Calculated properties

crystal & space group & case & method & remark & result & experiment \\
\hline
HoSe2 & P4/nmm & (100) surface, ending in half a plane of HoSe2 over HoSe2 & r²SCAN & - & surface formation energy 0.60 J/m² & - \\
C10H10O4S2 & #2 & - & r2SCAN+rVV10 & - & average electron effective mass 2.10 m_e & - \\
Sr2SnVO6 & P21/c & - & r2SCAN+U & - & Curie point T_c 15 K; MFA critical temperature T_c 19 K; Weiss temperature 19 K; bandwidth of the spin-wave dispersion 18 meV; spin wave stiffness D 51 meV Å²; exchange stiffness constant A_ex 0.16 pJ/m & - \\
spinel CuRh2S4 & Fd-3m & - & revPBE+D3 & - & magnetic moment per atom 0.00 μB/atom & - \\
Zr2Co & #140 & - & GGA-PBEsol & - & enthalpy of formation -0.29 eV/atom & formation enthalpy -79.19 kJ/mol, or -0.2736 eV/atom (298 K, direct synthesis calorimetry) \\
Ba3Al2N4 & #52 & - & r²SCAN & - & band-gap shift per unit pressure 29.5 meV/GPa; theoretical volumetric deformation potential of the energy gap -2.45 eV; theoretical direct-gap volume deformation potential a_V -2.05 eV; bulk modulus (K) 83.0 GPa & - \\
Zn3FeO4 & #38 & - & r2SCAN+U & - & magnetic moment per atom 0.00 μB/atom & - \\
K3YAs2O6 & #164 & - & r²SCAN & - & number of electrons in occupied 3p states per K atom 6.0; centroid of the occupied K 3p PDOS (E_VBM = 0) -12.53 eV; number of electrons in occupied 4d states per Y atom 1.3; centroid of the occupied Y 4d PDOS (E_VBM = 0) -3.15 eV; number of electrons in occupied 4s states per As atom 1.1; centroid of the occupied As 4s PDOS (E_VBM = 0) -7.19 eV & - \\
Ba3Zn2In4 & #12 & - & r²SCAN & - & perceptual lightness L* 80; redness (a*) 1; yellowness (b*) 6; chroma C* 6 & - \\
BaVO2(AsO4) & #14 & temp. 300 K & r²SCAN & - & median mean free path of heat carriers 19 nm; median phonon group velocity (heat-carrying modes) 2.3 km s⁻¹; median lifetime of the phonons responsible for heat conduction 7.2 ps & - \\
YAgSe2 & P212121 & Ag vacancy & HSE06 & - & (0/−) level relative to the valence band maximum 0.03 eV; (0/−) level's depth below the conduction band minimum 2.03 eV & - \\
TaCrIr6 & #123 & - & LDA & doubtful: it includes the strain energy of another functional's geometry & enthalpy of formation -0.40 eV/atom & - \\
C4H8N10O6 & #14 & - & r2SCAN+rVV10 & - & d_NN(H–O) 0.97 Å; d_NN(H–N) 1.03 Å; d_NN(O–N) 1.23 Å; d_NN(C–N) 1.31 Å & - \\
RbBiSe2 & R-3m & (10-14) surface & r2SCAN+rVV10 & - & surface formation energy 0.31 J/m² & - \\
NaCaBi & #189 & - & r2SCAN + spin-orbit coupling & - & spin splitting of the valence band 0.00 meV; spin splitting of the conduction band 0.00 meV & - \\
ZnMoF5 & #15 & - & r2SCAN+U & - & enthalpy of formation -2.65 eV/atom & - \\
Rb2ZnF2I2 & #139 & - & SevenNet-0 (machine-learned potential) & - & K_0 13 GPa & - \\
orthorhombic-I HfO2 & #61 & Ni_Hf & HSE06 & - & emission FWHM at room temperature for electron capture in charge state -1 0.65 eV & - \\
Er2Al3Si2 & #12 & - & r²SCAN & - & free-carrier plasma frequency 4.38 eV; Fermi-surface rms average of v_F 7.20 ×10⁵ m/s; product of resistivity and mean free path 19.5 ×10⁻¹⁶ Ω m²; minimum plasma frequency 3.95 eV; maximum plasma frequency 4.71 eV; ρ_0λ along the best axis 17.5 ×10⁻¹⁶ Ω m² & - \\
MgZn3Se2Te2 & Pmm2 & - & GGA-PBEsol & - & K_0 53 GPa & - \\
Ca3MgO4 & #221 & - & HSE06 & - & theoretical E_g 5.02 eV & - \\
CsRb5Au2Br4 & #12 & (001) in-plane biaxial strain of -1.5%, no out-of-plane cell relaxation & HSE06 & - & theoretical direct gap E_g,dir 3.754 eV & - \\
Ni5Fe6SiO16 & P2/m & - & r²SCAN & - & theoretical min. direct gap 0.82 eV & - \\
NaPtAgGe2 & #119 & - & SevenNet-0 (machine-learned potential) & without LO-TO splitting & top zone-centre optical mode 202 cm-1 & - \\
CaF2 & Fm-3m & (110) surface, ending in CaF2 over CaF2, from the bulk band edges & HSE06 & - & surface IP 8.67 eV & CaF2 (Fm-3m): surface ionisation energy 11.96 eV (printed as work function, counted from valence band top) \\
Ca2MgFe(CO3)4 & #2 & - & r2SCAN+U & - & V_zz(Mg) -0.189 ×10²¹ V/m²; η_Q(Mg) 0.12; modulus of the magnesium nuclear quadrupole coupling e²Qq/h 0.908 MHz; max. NQR freq. (Mg) 0.272 MHz; V_zz(Fe) 20.1 ×10²¹ V/m²; η_Q(Fe) 0.06 & - \\
HgI2 & #12 & fixed CdI2 cell & optB88-vdW & - & theoretical E_g 1.25 eV & unstrained HgI2 (P42/nmc): band gap 2.13 eV \\
Tl2PaU2S6 & #12 & - & r2SCAN+rVV10 shifted to the HSE06 gap & - & theoretical absorption edge offset above E_g 0.00 eV; threshold energy for direct absorption of 10 per micrometer 1.18 eV; direct contribution to the absorption coefficient at 589 nm 15 per μm; ideal solar cell efficiency for a 0.5 μm thick absorber with direct absorption only 32.9 % & - \\
LaNiRh4Sn2 & #166 & - & r²SCAN & - & magnitude of the spin contribution to the nickel magnetic moment in the presence of SOC 0.88 μB & - \\
Zr3Ti2Ge3 & P63/mcm & - & r2SCAN+rVV10 & - & volume 18.0 Å³ per atom & - \\
TaNb2Si2 & #127 & - & r²SCAN & - & K_0 211 GPa & - \\
BaGaSiF & #129 & - & BLYP & doubtful & D(E) averaged from about 0.2 eV below to about 0.2 eV above E_F 0.124 states/eV per atom & - \\